First-principles data

hexagonal intermetallic LaCo2Cu3 (P6/mmm), double counting: fixed, bands: pbesol, kelvin: 600
functional: PBEsol+DMFT at 600 K with a fixed double counting, paramagnetic
gap in the paramagnetic DMFT spectral function: 0.0 eV
DMFT quasiparticle mass enhancement m*/mb: 2.31
γ per formula unit (DMFT): 68.7 mJ/(mol K²)
largest screened local moment along one axis from paramagnetic DMFT: 0.80 Bohr magnetons
max. local √⟨m_z²⟩ (DMFT): 1.56 Bohr magnetons

tetragonal lithium aluminum diselenide (P-4m2)
functional: PET-MAD-S 1.6 (machine-learned potential)
frequency of the lowest Γ-point optical mode (negative values denote imaginary frequencies): 93.57 1/cm

monoclinic Tc3Se4I (P21/c)
functional: r²SCAN+rVV10 shifted to the HSE06 gap
refractive index at 589 nm in a direction 54° from the a axis: 3.72
refractive index n for 589 nm light polarised at 29° to the c axis: 4.15
index of refraction along b at a wavelength of 589 nm: 4.23

CoPt2Ni (Pmm2), (110) surface, 4.3 Å film
functional: HSEsol
remark: doubtful: the cells may be in different spin or electronic states, so their differences needn't come from the stated change
magnetization M: 1.06 Bohr magnetons per atom

Ba4Sb2SiS11 (Cmc21)
functional: r²SCAN+rVV10
Vzz at the Si nucleus: -0.91 ×10²¹ V/m²
quadrupole asymmetry parameter for silicon: 0.54

orthorhombic magnesium gallium tin nitride (MgGa2SnN4) (Pmm2), -3.6% axial strain in the [010] direction
functional: hybrid DFT (HSE06)
calculated bandgap: 1.78 eV

hexagonal intermetallic BaRh2 (P63/mmc)
functional: DFT (r2SCAN)
formation enthalpy: -0.13 eV/atom

C10H7F3O3 (P-1)
functional: r²SCAN+rVV10
mean atomic volume: 9.6 Å^3/atom
observed: volume = 10.09 Å³/atom (100 K, diffraction)

Mo2C (P-31m), Au substituting for Mo, 1 in 18
functional: PBEsol+DMFT
maximum PM-phase persistent d-shell moment: 0.111 Bohr magnetons
largest instantaneous d-electron local moment: 1.758 Bohr magnetons

orthorhombic intermetallic Cr3Rh2Ir3 (Immm)
functional: DFT (r2SCAN)
magnetization M: 0.28 Bohr magnetons per atom

8H-zinc monosulfide, -3.6% biaxial strain parallel to (10-10), zero out-of-plane strain
functional: Stillinger-Weber (force field)
frequency of the lowest Γ-point optical mode (negative values denote imaginary frequencies): 51.74 1/cm

monoclinic Al2Ge2O7 (P21/c), CB electrons
functional: HSE06+SOC
highest power factor normalised by the relaxation time at 600 K: 7.2 ×10¹⁰ W/(m K² s)
highest power factor normalised by the relaxation time at 900 K: 13 ×10¹⁰ W/(m K² s)

tetragonal strontium zinc nitride (Sr2ZnN2) (I4/mmm), at T = 600 K
functional: DFT (r2SCAN)
cubic anharmonicity of the forces at classical thermal amplitudes as a percentage of the harmonic term: 26
four-phonon scattering as a percentage of all scattering of heat-carrying phonons: 13
percentage of κ_lat carried by phonon coherences: 7

AgCdInSe3 (Cm), Cd vacancy, in the growth that favours it most
functional: r²SCAN+rVV10 with HSE06 band edges
remark: further charges may be stable
E_form (EF at midgap): 1.19 eV

rhombohedral potassium cadmium arsenide (KCd4As3) (R-3m), (10-14) face
functional: the study of adsorption in HSE06 (starting from r²SCAN's structures)
CO adsorption energy (HSE06): -0.06 eV

tetragonal lanthanum tin nitride (La6Sn3N2) (I4/mmm)
functional: hybrid DFT (HSE06)
calculated bandgap: 0.00 eV